[GW (G₀W₀@PBE)] rock-salt CaSe in Fm-3m: computed electronic band gap = 3.58 eV [observed: band gap 3.85 eV (NaCl type, single crystal, 2 K, indirect, X conduction band to Gamma valence band)]
[PBE0] Cs4Sn3PbI12 (cesium tin lead iodide) in Pm, #6: computed electronic band gap = 3.46 eV
[HSE06] ordered Rb0.5K0.5Te in Pmc21, #26: computed electronic band gap = 1.57 eV
[HSE06] MoO3·2H2O in P21: computed electronic band gap = 3.52 eV
[HSE06] K2LaNbO5 in P4/nmm: computed electronic band gap = 4.96 eV
[PBE] hcp thallium metal: computed electronic band gap = 0.00 eV [observed: band gap 0 eV (a metal, no gap)]
[PBEsol] 6H-carborundum in P63mc, #186: computed electronic band gap = 1.91 eV [observed: band gap 3.0 eV (6H, 300 K)]
[PBE] LaThTc3Os in C2/m: computed electronic band gap = 0.00 eV
[HSE06] Y3FeO6 (yttrium iron oxide) in Amm2, #38: computed electronic band gap = 4.01 eV
[HSE06] NaMnAs (sodium manganese arsenide) in P4/nmm, #129: computed electronic band gap = 1.64 eV
[HSE06@PBE] c-boron nitride, +2% isotropic strain within the (001) plane: computed electronic band gap = 5.32 eV [observed: unstrained BN (cubic, F-43m): band gap 6.36 eV (indirect)]
[HSE06] HfSiSe (hafnium silicon selenide) in P4/nmm, #129: computed electronic band gap = 0.00 eV
[HSE06] LiAgS (lithium silver sulfide) in F-43m, #216: computed electronic band gap = 1.55 eV
[PBE] rock-salt tantalum monocarbide in Fm-3m, #225, at 12 GPa: computed electronic band gap = 0.00 eV
[r2SCAN] ThGeO4 (thorium orthogermanate) in P-43m, #215: computed electronic band gap = 4.06 eV
[HSE06] CsKMnH6 in F-43m (remark: doubtful: the step to a band edge, which was taken from another method's bands, may not hold here): computed electronic band gap = 4.44 eV
[r2SCAN+rVV10] Pb2PtI6 (lead platinum iodide) in P-1, #2: computed electronic band gap = 1.77 eV
[HSE06] KLiS (potassium lithium sulfide) in P4/nmm, #129: computed electronic band gap = 4.24 eV
[PBE0@PBE] rock-salt lithium fluoride, +0.5% isotropic strain within the (111) plane: computed electronic band gap = 12.19 eV [observed: unstrained LiF (Fm-3m): band gap 14.4 eV]
[r2SCAN+U] SrMnO2 in Cmc21: computed electronic band gap = 2.63 eV
[HSE06] LaAcH2Cl4 in Pm: computed electronic band gap = 5.76 eV
[G0W0 with spin-orbit coupling] SrAuSF in Cmme, #67: computed electronic band gap = 2.05 eV
[LAK] CaMgSi in Pnma: computed electronic band gap = 1.02 eV [observed: band gap 0.26 eV (photoemission)]
[HSE06] La2SeS2 in Pnma: computed electronic band gap = 1.54 eV